First-principles data

crystal	symmetry	system	expt.	functional	remark	result
kagome iron monostannide	P6/mmm, hexagonal	(20-21) facet	FeSn (hexagonal kagome (alternating Fe3Sn and Sn2 layers), P6/mmm): work function 4.1 eV (film, (0001) face, secondary electron cut-off photoemission)	r²SCAN	-	work function 4.24 eV
InLa4Te3	I4/mmm, tetragonal	-	-	r²SCAN+rVV10	-	bulk modulus 56 GPa
Ga12CuY3	P4/mmm, tetragonal	-	-	r²SCAN	-	field gradient Vzz (Cu) -0.23 ×10²¹ V/m²; field gradient's asymmetry (Cu) 0.00; quadrupole coupling size (Cu) 1.25 MHz; highest NQR line (Cu) 0.625 MHz
Tl2Pd3PtS6	P-3m1	-	-	r²SCAN with spin–orbit coupling	-	valence spin splitting 0.00 meV; valence spin splitting coefficient α 0.00 eV Å; conduction spin splitting 0.00 meV; conduction spin splitting coefficient α 0.00 eV Å
Ga3Rh4Zr	R-3m, rhombohedral	(0001)-plane biaxial strain: +1%	-	PET-MAD-S 1.6 (machine-learned potential)	-	volume 14.8 Å³/atom
Cd2Hg2SSe3	P3m1	-	-	r²SCAN	without LO-TO splitting	top optical phonon 253 cm-1
CdSr3S4	Pm-3m, cubic	-	-	SevenNet-l3i5+D3(BJ) (machine-learned potential)	-	longitudinal speed of sound in a polycrystal 4.850 km/s; transverse speed of sound in a polycrystal 2.723 km/s; elastic Debye temperature 306.9 K
Ag3K2RbP2	R-3m, rhombohedral	-	-	r²SCAN+rVV10	-	calculated least direct gap 1.31 eV